Q: What does HSE06 hybrid DFT give for a (001)-oriented surface of magnesium cadmium tin phosphide (MgCdSn2P4) (space group I-4) (outermost layer a half layer of P, subsurface CdSn, from the bulk band edges)?
A: The surface electron affinity χ is 4.08 eV.

Q: What does r2SCAN+rVV10 give for barium aluminum plutonium sulfide (Ba2AlPuS5) (space group Cmc21)?
A: The average partial charge on barium by Bader partitioning is 1.49 e, the average partial charge on aluminum by Bader partitioning is 2.31 e, the average partial charge on plutonium by Bader partitioning is 1.80 e and the average partial charge on sulfur by Bader partitioning is -1.42 e.

Q: What does HSE06 hybrid DFT give for sodium copper tin selenide (Na2CuSnSe4) (space group I-4)?
A: The maximum absolute local magnetic moment on Cu (atomic-sphere integration) is 0.43 μB.

Task: estimate the r2SCAN meta-GGA result for intermetallic Ni5Ru (space group Pmmn).
Answer: net magnetization 0.98 T and spin polarization ratio at the Fermi level -54 %

Task: estimate the r2SCAN meta-GGA result for Mg2 Se1 Te1 (space group R-3m).
Answer: calculated Eg 1.02 eV

Task: estimate the r2SCAN meta-GGA result for Li2MnScSe4 (space group P2/m).
Answer: net spin moment 0.50 μB/atom

Task: estimate the r2SCAN meta-GGA result for erbium palladium phosphide (Er3Pd7P4) (space group C2/m) (remark: metallic, and in good metals electrons carry most of the heat).
Answer: Pugh's ductility index (B/G) 2.61, longitudinal wave velocity 4.74 km s⁻¹, sound velocity vT (shear mode) 2.39 km s⁻¹, mean sound velocity vm 2.68 km s⁻¹, Debye temperature TD 314 K and minimum lattice thermal conductivity κ_min 0.82 W/mK

Task: estimate the rVV10 result for Cl6 Pd1 Se2 (space group P-1) (at 4 GPa) (remark: without LO-TO splitting).
Answer: highest Γ-point phonon frequency 377 cm^-1

Q: What does DFT-LDA give for grattarolaite (Fe3PO7) (space group R3m) (remark: not the ground state)?
A: The largest local magnetic moment (spin contribution) is 4.158 μB.
Experiment gives it an ordered moment of 4.14 μB (rhombohedral, for Fe, neutron powder diffraction).

Q: What does r2SCAN+U give for LiTiP2O7 (space group P21)?
A: The local magnetic moment on Ti is 0.71 μB.

Task: estimate the r2SCAN meta-GGA result for Bi1 O9 Rh1 Se3 (space group P212121).
Answer: E_hull 0.0 meV atom⁻¹, cohesive energy per atom 3.86 eV per atom, theoretical density 5.49 g/cm^3 and heat of formation with spin-orbit effects included -0.905 eV per atom

Task: estimate the HSE06 with spin–orbit coupling result for palladium phosphide sulfide (PdPS) (space group Pbcn).
Answer: thermopower S (undoped, a direction, 900 K) 916 μV K⁻¹, thermopower S (undoped, b direction, 900 K) -669 μV K⁻¹ and intrinsic Seebeck coefficient along the c axis at 900 K -832 μV K⁻¹

Q: What does r2SCAN meta-GGA give for yttrium copper zinc arsenide (YCuZnAs2) (space group P3m1)?
A: The maximum longitudinal piezoelectric modulus e is 0.40 C/m2, the maximum longitudinal piezoelectric strain coefficient is 10.1 pC/N, the maximum shear piezoelectric coefficient d is 26.1 pC/N, the magnitude of dh is 0.6 pC/N, the largest longitudinal piezoelectric voltage constant is 41.2 mV m/N and the maximum thickness-mode electromechanical coupling coefficient k_t² is 0.4 %.

Q: What does r2SCAN meta-GGA give for thallium lead neptunium fluoride (Tl2PbNpF8) (space group I-4m2)?
A: The mh* (ab plane) is 6.5 mₑ and the hole effective mass along the c axis is 3.7 mₑ.

Task: estimate the r2SCAN+rVV10 result for ScB2 (11-20) grown on hexagonal GaN (11-20) (remark: this method failed a lab check: work of separation).
Answer: work of separation W_sep 2.94 J m⁻²

Q: What does r2SCAN meta-GGA give for Ge on Si's site next to Hf on Si's site in β-Si3N4 (space group P63/m)?
A: The (0/2−) CTL above the VBM is 3.69 eV.

Task: estimate the r2SCAN+rVV10 result for F1 Rb1 Se2 Th1 (space group P21/m).
Answer: 4p orbital population per Se atom (occupied states) 4.7, occupied Se 4p band center relative to the valence band maximum -0.88 eV, 2p orbital population per F atom (occupied states) 5.5 and occupied F 2p band center relative to the valence band maximum -4.54 eV

Q: What does r2SCAN+U+rVV10 give for CuMn2O6 (space group P-31m)?
A: The mh* (ab plane) is 2.8 mₑ and the hole effective mass along the c axis is 4.4 mₑ.

Q: What does r2SCAN+rVV10 give for C4H6N6O6 (space group P-1)?
A: The shortest H–O distance is 0.97 Å, the shortest H–N distance is 1.05 Å, the shortest O–N distance is 1.22 Å and the shortest C–N distance is 1.33 Å.

Task: estimate the DFT (PBEsol) result for YCoGa2 (space group Cmcm).
Answer: wavenumber of the lowest-lying optical phonon at the Brillouin zone centre (negative if imaginary) 91.93 cm^-1

Q: What does r2SCAN meta-GGA give for the Ag–Cd antisite pair in Ag4 Cd1 Ge2 S7 (space group Cc) (charge: 0)?
A: The ΔE for site exchange of a nearby atom pair is 0.01 eV.

Q: What does r2SCAN meta-GGA give for Chevrel-phase YMo6S8?
A: The square root of the Fermi-surface average of v_F² is 2.05 10⁵ m/s, the a-axis plasma energy ħω_p is 1.04 eV, the b-axis plasma frequency is 1.04 eV and the plasma frequency ωp along c is 2.11 eV.

Q: What does r2SCAN meta-GGA give for zirconium tantalum carbide (Zr3TaC4) (space group Cmmm)?
A: The average partial charge on zirconium by Bader partitioning is 1.99 e, the average partial charge on tantalum by Bader partitioning is 2.05 e and the average partial charge on carbon by Bader partitioning is -2.01 e.

Q: What does r2SCAN with HSE06 band edges give for Si vacancy in wollastonite (CaSiO3) (space group P-1) (site 2i at 0.23 0.55 0.32) (remark: further charges may be stable)?
A: The (2+/+) CTL above the VBM is 0.90 eV, the (2+/+) CTL below the CBM is 5.76 eV, the (+/0) CTL above the VBM is 1.53 eV, the donor ionization energy (+/0) is 5.13 eV, the acceptor ionization energy (0/−) is 2.16 eV and the (0/−) CTL below the CBM is 4.50 eV.